Simulation summary

- Ca₅Rh₂ in C2/c: r²SCAN atomic volume 28.1 Å3/atom
- YNiB2 in Amm2, +0.75% uniaxial strain along [100]: HSEsol atomic volume 13.3 Å3/atom
- Mn₂Fe in I4/mmm: r²SCAN atomic volume 13.0 Å3/atom
- ZrRu₂Sn in Fm3̄m, -1% biaxial strain in the (001) plane: rev-vdW-DF2 atomic volume 16.8 Å3/atom
- 3R-GaSe, +2.4% uniaxial strain along [1-100]: HSE06+D3 atomic volume 25.2 Å3/atom [measured: unstrained GaSe (P63/mmc): volume 24.24 Å³/atom (diffraction)]
- Ga₅PAs₂Sb₂ in Imm2: r²SCAN atomic volume 24.5 Å3/atom
- V2CrRuN4 in P3m1, -1.2% uniaxial strain along [1-100]: PET-OMAD-S (machine-learned potential) atomic volume 8.5 Å3/atom
- Sr₃La₂YTe₆ in C2/m: r2SCAN+rVV10 atomic volume 34.1 Å3/atom
- Hf₂ZrCo₂Pd₂As₄ in Pm: r²SCAN atomic volume 16.9 Å3/atom
- Mg₂NbPd₃ in P4/mmm, -1% biaxial strain in the (100) plane: N12 atomic volume 15.4 Å3/atom
- Ni₀.₂₅Fe₀.₇₅TiO₃ in R3̄, random solid solution: r2SCAN+U atomic volume 10.5 Å3/atom
- K2CePuO4 in P2/m: r2SCAN+U atomic volume 17.7 Å3/atom
- ScTi₃Ag₄ in I4mm: r²SCAN atomic volume 17.6 Å3/atom
- Sc₂As in P6̄2m: r²SCAN atomic volume 19.9 Å3/atom
- InN in P4₂/mnm: PBEsol atomic volume 16.1 Å3/atom [measured: InN (P63mc): volume 15.39 Å³/atom (diffraction)]
- Ag₂HgGeSe₃Te in Cm: HSE06 atomic volume 28.0 Å3/atom
- LaYTa₂O₈ in P2/c, 2 + 2 superlattice: PBEsol atomic volume 12.8 Å3/atom
- KPdHfF7 in Pnna: r²SCAN atomic volume 14.3 Å3/atom
- Li₄Tl₃Sn in I4/mmm: r²SCAN atomic volume 20.7 Å3/atom
- CaSn₂Bi₂ in P6₃/mmc: MACE-MPA-0 (machine-learned potential) atomic volume 37.9 Å3/atom
- UFe₂Si₂ in I4/mmm: PBEsol atomic volume 13.9 Å3/atom
- K₂Mg₃SiP₄ in Ibam: HSE06 atomic volume 24.6 Å3/atom
- MnRu2Sb in Fm-3m: HISS atomic volume 14.8 Å3/atom
- Sr2InAl in Amm2: r²SCAN atomic volume 34.3 Å3/atom
- SiTe in C2, +1% uniaxial strain along [100]: vdW-DF3-opt2 atomic volume 30.6 Å3/atom
- NiPd₃Zn₁₂ in P4/mmm: r²SCAN atomic volume 13.6 Å3/atom
- CsGaAsH in P3m1: PET-OMAD-S (machine-learned potential) atomic volume 24.0 Å3/atom
- chalcopyrite AgAlS2 in I-42d: vdW-DF2 atomic volume 23.2 Å3/atom [measured: volume 20.80 Å³/atom (diffraction)]
- Cu2In3GaTe8 in F222: PBEsol atomic volume 30.8 Å3/atom
- C₆H₈I₄N₄Pb in C2/c: r2SCAN+rVV10 atomic volume 17.0 Å3/atom [measured: volume 17.26 Å³/atom (223 K, diffraction)]
- Ti₂W₃ in R3̄m: MACE-MPA-0 (machine-learned potential) atomic volume 16.2 Å3/atom
- Mg₃TaN₃ in Cmcm: r²SCAN atomic volume 13.1 Å3/atom